tetragonal Th-Ga compound Th2Ga (I4/mcm, tetragonal) was studied in DFT-PBE, where its formation energy equals -0.4 eV/atom.

TaI3Br (Pm) was studied in r²SCAN+rVV10, where its formation energy equals -0.7 eV/atom.

In experiments on CaBr2 (Pnnm), the formation enthalpy is -682.8 kJ/mol. CaBr2 (Pmmn) (no spin) was studied in r²SCAN+rVV10, where its formation energy equals -2.2 eV/atom.

Within r²SCAN+rVV10, tetragonal Mn-Pd-Pt compound MnPdPt2 (P4/mmm, tetragonal) is found to have a formation energy of -0.5 eV/atom.

rhombohedral ordered YBiTe2.5Se0.5 (R-3m, rhombohedral) was studied in r²SCAN+rVV10, where its formation energy equals -1.0 eV/atom.

Experimentally, HfMo2 (Fd-3m) has a formation enthalpy of -19.2 kJ/mol, or -0.06633 eV/atom (powder, high-temperature direct synthesis calorimetry). cubic Hf-Mo compound HfMo2 (Fd-3m, cubic) was studied in DFT-PBEsol, where its formation energy equals -0.2 eV/atom.

Lu3InO6 (Ia-3) was studied in DFT (r2SCAN), where its formation energy equals -3.3 eV/atom.

trigonal palladium gold tin antimonide PdAuSnSb (P3m1, trigonal) was studied in PET-OMAD-S (machine-learned potential), where its formation energy equals -0.3 eV/atom.

Within DFT (r2SCAN), tetragonal CoNa2P2O7 is found to have a formation energy of -2.2 eV/atom.

Within rev-vdW-DF2, monoclinic niobium arsenide NbAs2 (C2/m, monoclinic) is found to have a formation energy of -0.5 eV/atom.

Sc2TcIn (Fm-3m) was studied in DFT (r2SCAN), where its formation energy equals -0.4 eV/atom.

When FeP2 (Pnnm) is measured, the formation enthalpy is -0.7635 eV/atom (298 K, relative to white phosphorus). Within DFT (r2SCAN), zuktamrurite (FeP2) is found to have a formation energy of -0.4 eV/atom.

cubic Sc-Fe compound ScFe (Pm-3m, cubic) was studied in DFT-PBE, where its formation energy equals 0.0 eV/atom.

monoclinic Re3WNb2RbTe6 (Pm, monoclinic) was studied in DFT (r2SCAN), where its formation energy equals -0.4 eV/atom.

monoclinic vanadium platinum nickel silicide V2PtNiSi4 (Pm, monoclinic) was studied in WC (remark: doubtful: it includes the strain energy of another functional's geometry), where its formation energy equals -0.4 eV/atom.

In experiments on ScP (Fm-3m), the formation enthalpy is -343 kJ/mol (298 K, Knudsen effusion at 1767-2209 K). ScP (P63/mmc) was studied in DFT-PBEsol, where its formation energy equals -1.3 eV/atom.

Measurements on CuAsS (Pnma) find a formation enthalpy of -64.3 kJ/mol, or -0.222 eV per atom (at 298 K, by electromotive force measurements). lautite (CuAsS) (Pnma, orthorhombic) was studied in r²SCAN+rVV10, where its formation energy equals -0.2 eV/atom.

BaAgTeBr (P4/nmm) was studied in r²SCAN+rVV10, where its formation energy equals -1.5 eV/atom.

Within DFT (r2SCAN), cubic Sc-Nb-Tc compound ScNbTc4 (F-43m, cubic) is found to have a formation energy of -0.2 eV/atom.

Within r²SCAN+rVV10, La2Ir2Br (P-6m2) is found to have a formation energy of -1.2 eV/atom.

Within HSEsol, tetragonal ordered Mg0.8Cd0.2Te (I-4, tetragonal) is found to have a formation energy of -0.9 eV/atom.

Within r²SCAN+rVV10, orthorhombic cesium lithium hafnium selenide CsLiHfSe3 (Cmcm, orthorhombic) is found to have a formation energy of -1.6 eV/atom.

Within DFT (r2SCAN), monoclinic Eu2CN2Cl2 (C2/m, monoclinic) is found to have a formation energy of -1.8 eV/atom.

Within DFT (r2SCAN), orthorhombic lanthanum tungsten nitride LaWN3 (Pna21, orthorhombic) is found to have a formation energy of -1.2 eV/atom.